First-principles data

crystal; space group; method; result; experimental value
ordered Sr₀.₅Ca₀.₅Zn₅; Pmmm; r²SCAN; "shear modulus 41.6 GPa; Young's modulus 104 GPa; Poisson ratio 0.25; density 6.14 g/cm³; hydrostatic bulk modulus 67.9 GPa; universal anisotropy index 0.31"; -
GdMoO₃; Pnma; r²SCAN+U; "shear modulus 72 GPa; Young's modulus 190 GPa"; -
YNbFe4; F-43m; r²SCAN; "shear modulus 69.5 GPa; Young's modulus 174 GPa; Poisson ratio 0.25; density 7.40 g/cm³; hydrostatic bulk modulus 118 GPa; universal anisotropy index 0.07"; -
Mg5Rh4Ga2; P-1; r²SCAN; "shear modulus 43.9 GPa; Young's modulus 116 GPa; Poisson ratio 0.32; density 6.31 g/cm³; hydrostatic bulk modulus 108 GPa; universal anisotropy index 2.4"; -
Ni(N₂H₄)₃(NO₃)₂; P3̄c1; r²SCAN+rVV10; "shear modulus 10.4 GPa; Young's modulus 29.0 GPa; Poisson ratio 0.39; density 2.24 g/cm³; hydrostatic bulk modulus 43.4 GPa; universal anisotropy index 2.6"; -
Bi₅S₈; F4̄3m; r²SCAN+rVV10; "shear modulus 6.8 GPa; Young's modulus 19.1 GPa; Poisson ratio 0.41; density 5.60 g/cm³; hydrostatic bulk modulus 36.2 GPa; universal anisotropy index 0.03"; -
Mn₇(PO₄)₆; P1̄; r²SCAN+U; "shear modulus 33 GPa; Young's modulus 86 GPa"; -
CuInHfTe2Se; Cmcm; r²SCAN+rVV10; "shear modulus 28.3 GPa; Young's modulus 68.9 GPa; Poisson ratio 0.22; density 7.60 g/cm³; hydrostatic bulk modulus 40.0 GPa; universal anisotropy index 0.48"; -
LaV(PO₄)₂; C2; r²SCAN+U; "shear modulus 50.1 GPa; Young's modulus 128 GPa; Poisson ratio 0.28; density 4.18 g/cm³; hydrostatic bulk modulus 86.0 GPa; universal anisotropy index 0.61"; -
Ta₃Mn₂Fe; P4/mmm; r²SCAN; "shear modulus 108 GPa; Young's modulus 283 GPa; Poisson ratio 0.30; density 13.8 g/cm³; hydrostatic bulk modulus 241 GPa; universal anisotropy index 0.25"; -
dhcp copper; -; r²SCAN; "shear modulus 55.7 GPa; Young's modulus 150 GPa; Poisson ratio 0.35; density 9.22 g/cm³; hydrostatic bulk modulus 163 GPa; universal anisotropy index 0.35"; Cu (Fm-3m): shear modulus = 44.1 GPa (polycrystal, 298 K, annealed), Young's modulus = 120 GPa (293 K, soft), Poisson's ratio = 0.35 (annealed), density = 8900 kg/m³, or 8.9 g/cm³ (300 K), bulk modulus = 140 GPa (293 K, soft)
Y₃Mg₃ZnGa₂; P6̄2m; r²SCAN; "shear modulus 41.2 GPa; Young's modulus 101 GPa; Poisson ratio 0.23; density 4.48 g/cm³; hydrostatic bulk modulus 62.8 GPa; universal anisotropy index 1.2"; -
La3Au2Sb3; P63/mmc; r²SCAN+rVV10; "shear modulus 37.7 GPa; Young's modulus 95.9 GPa; Poisson ratio 0.27; density 8.52 g/cm³; hydrostatic bulk modulus 68.3 GPa; universal anisotropy index 0.31"; -
SrRh2(P2O7)2; P-1; r²SCAN; "shear modulus 48.1 GPa; Young's modulus 122 GPa; Poisson ratio 0.27; density 4.23 g/cm³; hydrostatic bulk modulus 83.3 GPa; universal anisotropy index 1.7"; -
Y₂MgIn₉; P4/mmm; r²SCAN; "shear modulus 14.1 GPa; Young's modulus 38.9 GPa; Poisson ratio 0.38; density 6.99 g/cm³; hydrostatic bulk modulus 55.1 GPa; universal anisotropy index 0.60"; -
Ba₅Zr₂N₆; P1̄; r²SCAN; "shear modulus 26.7 GPa; Young's modulus 69.7 GPa; Poisson ratio 0.31; density 5.58 g/cm³; hydrostatic bulk modulus 59.4 GPa; universal anisotropy index 0.55"; -
Sc₃TaAl₈; R3m; r²SCAN; "shear modulus 93.4 GPa; Young's modulus 218 GPa; Poisson ratio 0.17; density 4.27 g/cm³; hydrostatic bulk modulus 110 GPa; universal anisotropy index 0.02"; -
SrAlGe₃; I4mm; r²SCAN; "shear modulus 22.0 GPa; Young's modulus 59.1 GPa; Poisson ratio 0.34; density 4.99 g/cm³; hydrostatic bulk modulus 62.6 GPa; universal anisotropy index 3.4"; -
BaZn2Al2; I4/mmm; r²SCAN; "shear modulus 38.7 GPa; Young's modulus 93.5 GPa; Poisson ratio 0.21; density 4.82 g/cm³; hydrostatic bulk modulus 53.4 GPa; universal anisotropy index 0.79"; -
bismuth disulfide; P2₁; r²SCAN+rVV10; "shear modulus 21.9 GPa; Young's modulus 55.4 GPa; Poisson ratio 0.26; density 6.31 g/cm³; hydrostatic bulk modulus 38.6 GPa; universal anisotropy index 1.0"; BiS2 (monoclinic high-pressure phase, C2/m): bulk modulus = 35.5 GPa (powder XRD in diamond anvil cell)
ZnSnBiSb; R3m; r²SCAN+rVV10; "shear modulus 18 GPa; Young's modulus 48 GPa"; -
potassium dimolybdate; P1̄; r²SCAN+U; "shear modulus 16 GPa; Young's modulus 40 GPa"; -
NaPO3NH3; P63; r²SCAN; "shear modulus 29.7 GPa; Young's modulus 72.7 GPa; Poisson ratio 0.23; density 2.31 g/cm³; hydrostatic bulk modulus 40.5 GPa; universal anisotropy index 0.61"; -
HfSbTe; C2/m; r²SCAN; "shear modulus 59 GPa; Young's modulus 144 GPa"; -
YZrCu; Cmcm; r²SCAN; "shear modulus 40.0 GPa; Young's modulus 103 GPa; Poisson ratio 0.28; density 6.19 g/cm³; hydrostatic bulk modulus 79.3 GPa; universal anisotropy index 0.05"; -
Co₂Al₅; P6₃/mmc; r²SCAN; "shear modulus 94.7 GPa; Young's modulus 231 GPa; Poisson ratio 0.22; density 4.45 g/cm³; hydrostatic bulk modulus 139 GPa; universal anisotropy index 0.09"; density = 4.329 g/cm³ (X-ray)
YNi₄Sn₁₂; Im3̄; r²SCAN; "shear modulus 28.9 GPa; Young's modulus 77.6 GPa; Poisson ratio 0.34; density 7.58 g/cm³; hydrostatic bulk modulus 81.0 GPa; universal anisotropy index 0.90"; -
Ca2ZnGe2O7; P-421m; r²SCAN; "shear modulus 18.3 GPa; Young's modulus 51.4 GPa; Poisson ratio 0.40; density 4.10 g/cm³; hydrostatic bulk modulus 88.3 GPa; universal anisotropy index 7.1"; -
BiTeO₄; Cc; r²SCAN; "shear modulus 39.9 GPa; Young's modulus 103 GPa; Poisson ratio 0.29; density 7.90 g/cm³; hydrostatic bulk modulus 78.1 GPa; universal anisotropy index 0.60"; -
Ag8Hg7MoSb8Se16; P1; r²SCAN+rVV10; "shear modulus 7 GPa; Young's modulus 18 GPa"; -
Mg6MnS8; Fm-3m; r²SCAN; "shear modulus 47.8 GPa; Young's modulus 117 GPa; Poisson ratio 0.22; density 2.76 g/cm³; hydrostatic bulk modulus 70.7 GPa; universal anisotropy index 0.00"; -
CuCd₂GaSe₄; I4̄2m; r²SCAN; "shear modulus 21 GPa; Young's modulus 56 GPa"; -